Computed values

rhombohedral SrZn(SeO4)2 in R-3, at 300 K
functional: r2SCAN
lattice thermal conductivity κL in the a direction: 1.2 W/mK
b-axis lattice thermal conductivity: 1.2 W/mK
κ_lat (c axis): 1.1 W/mK

orthorhombic elemental sulfur in Pnnm, (010) surface
functional: r²SCAN+rVV10
specific surface energy: 0.1 J m-2

Tl2TeS8 in P-1
functional: HSE06
theoretical smallest direct gap: 1.98 eV
theoretical SOC-corrected band gap: 1.89 eV
theoretical lowest direct bandgap including spin-orbit interaction: 1.96 eV

tetragonal PSN in P4/mmm
functional: PBEsol
remark: doubtful
electron band mass: 0.43 m0

HfTa5W6 in Immm
functional: r2SCAN
n(Hf 5d) per atom summed over filled states: 3.2
EF-referenced center of mass of the occupied Hf 5d partial DOS: -1.97 eV
n(Ta 5d) per atom summed over filled states: 4.0
EF-referenced center of mass of the occupied Ta 5d partial DOS: -2.09 eV
n(W 5d) per atom summed over filled states: 5.0
EF-referenced center of mass of the occupied W 5d partial DOS: -1.95 eV

TiMoN in I41md
functional: LAK
density of electronic states g(E) within roughly 0.2 eV on either side of the Fermi level: 0.678 states/eV per atom

trigonal rubidium lithium gallium fluoride Rb3Li2GaF9 in P-3m1
functional: r2SCAN
theoretical full band gap of the gapped spin channel: 7.87 eV

EuZrF7 in P21
functional: r2SCAN
net spin moment: 0.7 Bohr magnetons per atom

rhombohedral Ba9Y2Si6O24 in R-3
functional: an estimate of Ce³⁺'s light (r²SCAN+U ΔSCF and a learned potential's force constants)
Ce(III) luminescence Stokes shift (est.): 0.21 eV
estimated PL linewidth of each Ce(III) doublet component at T = 300 K: 194 meV

orthorhombic ordered RbTe0.5S0.5 in Pnma
functional: r²SCAN+rVV10
EFG Vzz (Rb): -3.32 ×10²¹ V/m²
EFG asymmetry (Rb): 0.98
magnitude of e²qQ/h at the Rb site: 10.7 MHz
frequency of the uppermost Rb NQR line: 6.15 MHz
EFG Vzz (Te): 102 ×10²¹ V/m²
EFG asymmetry (Te): 0.00

tetragonal SiB20P20 in I-4m2
functional: r2SCAN
B0: 167 GPa

rhombohedral CdInSbTe in R3m, vacant Te site, in the growth that favours it most
functional: r²SCAN+rVV10 with HSE06 band edges
remark: further charges may be stable
defect formation energy at mid-gap: 1.53 eV

rhombohedral ordered In0.6Al0.4P0.4Sb0.6 in R3m, +1.5% biaxial strain in the (0001) plane
functional: HSE06
theoretical minimum direct band gap: 0.318 eV

orthorhombic lithium magnesium nitride in Pnma
functional: r2SCAN
a-axis length: 7.128 Å
lattice constant b: 3.476 Å
unit cell dimension c: 4.982 Å
mass per unit volume: 2.435 g/cm3
average distance from each atom to its closest neighbor: 2.099 Å
experiment: a = 7.159, b = 3.507, c = 5.014 Å (powder, on the paper's own axes); LiMgN (antifluorite type): density = 2.41 g/cm³

tetragonal ordered AlP0.75As0.25 in I-42m
functional: PET-OMat-S (machine-learned potential)
B0: 79 GPa

rhombohedral Sr-Pd-Pt-Ga compound SrPdPt2Ga4 in R-3m
functional: r2SCAN
CIELAB lightness L*: 82
redness (a*): -4
b* (CIELAB color): 20
CIELAB chroma C*: 21

tetragonal Cr-Ni-Al compound CrNi9Al2 in P4/mmm
functional: r2SCAN
EFG Vzz (Cr): 1.03 ×10²¹ V/m²
EFG asymmetry (Cr): 0.00
magnitude of e²qQ/h at the Cr site: 3.75 MHz
frequency of the uppermost Cr NQR line: 1.87 MHz
EFG Vzz (Al): -0.04 ×10²¹ V/m²

rhombohedral sodium aluminum sulfide NaAlS2 in R3m
functional: AM05
theoretical minimum direct band gap: 2.978 eV

Br2ICl in C2/m, +3% biaxial strain in the (001) plane, other dimensions held
functional: HSE06+D3
theoretical minimum direct band gap: 2.305 eV
E(ε) − E(0): 2.896 meV per atom
mean in-plane stress σ∥ (positive = tensile): 0.439 GPa

triclinic C8H20Cl2CoN4O4 in P-1
functional: r²SCAN+rVV10
E_VBM − E_VBM(opposite spin): 0.09 eV
opposite-spin CBM relative to the overall CBM: 1.90 eV

orthorhombic yttrium magnesium indium sulfide YMgInS4 in Imma
functional: r2SCAN
average net Bader charge per Y atom: 2.05 e
average net Bader charge per Mg atom: 1.71 e
average net Bader charge per In atom: 1.41 e
average net Bader charge per S atom: -1.29 e

CsCl-type MnRh
functional: r2SCAN
elastic stiffness C11: 211 GPa
elastic stiffness C12: 156 GPa
elastic stiffness C44: 113 GPa

trigonal EuGe3I8 in P3m1
functional: r²SCAN+rVV10
hull distance: 18 meV per atom
cohesive energy Ec: 2.86 eV per atom
mass per unit volume: 5.15 g/cm3
formation energy E_f calculated with spin–orbit coupling (SOC): -0.663 eV per atom

tetragonal copper gallium selenide CuGa5Se8 in P-42m
functional: r²SCANh
theoretical VBM–CBM gap: 1.4 eV

hexagonal manganese cobalt nickel silicide Mn4Co3Ni3Si2 in P-6m2
functional: r2SCAN
volume per atom: 12 Å³ per atom

CoS2 in Pa-3
functional: r²SCAN-L
volume per atom: 14 Å³ per atom
experiment: volume = 14.16 Å³/atom (295 K, diffraction)

rhombohedral La-Rh-Ir-Au compound La8RhIr3Au3 in R-3m
functional: r2SCAN
unscreened intraband plasma energy: 2.30 eV
minimum unscreened plasma energy over polarizations: 2.23 eV
lowest plasmon frequency: 11.18 eV
localised surface plasmon Q factor (−ε1/ε2) for 633 nm light: 0.29
solar-weighted absorptance of an optically thick sample: 46 %
T_lum (film thickness 10 nm): 37 %

orthorhombic barium aluminum silicide Ba3Al2Si2 in Immm
functional: r2SCAN
imaginary dielectric function ε2 (interband only) at 0.5 eV: 6.8
imaginary dielectric function ε2 (interband only) at 0.75 eV: 7.0
imaginary dielectric function ε2 (interband only) at 1 eV: 11
imaginary dielectric function ε2 (interband only) at 1.25 eV: 11
imaginary dielectric function ε2 (interband only) at 1.5 eV: 11
imaginary dielectric function ε2 (interband only) at 2 eV: 12

tetragonal LaAgOTe in P4/nmm, vacant Te site
functional: r²SCAN with HSE06 band edges
zero-phonon line for hole capture in charge state -1: 1.77 eV
relaxation energy for hole capture in charge state -1: 0.35 eV
mean energy of the phonons coupled to hole capture by a centre of charge -1: 15 meV
S (Huang–Rhys, lower bound) for h⁺ capture at q = -1: 22.5
classical hole capture barrier (q = -1): 1.47 eV
Eem (radiative h⁺ capture, initial charge -1): 1.43 eV

orthorhombic barium chromium fluoride BaCrF5 in P212121
functional: r²SCAN+U
hull distance: 0.0 meV per atom
mass per unit volume: 4.83 g/cm3

tetragonal AuGeAs2 in I-42d
functional: r2SCAN
plasma frequency: 3.70 eV
root mean square (RMS) electron velocity on the Fermi surface: 5.75 ×10⁵ m/s
figure of merit ρ0λ: 22.2 ×10⁻¹⁶ Ω m²

orthorhombic lanthanum(III) iodide in Cmcm
functional: r²SCAN+rVV10
electron band mass: 1.40 m0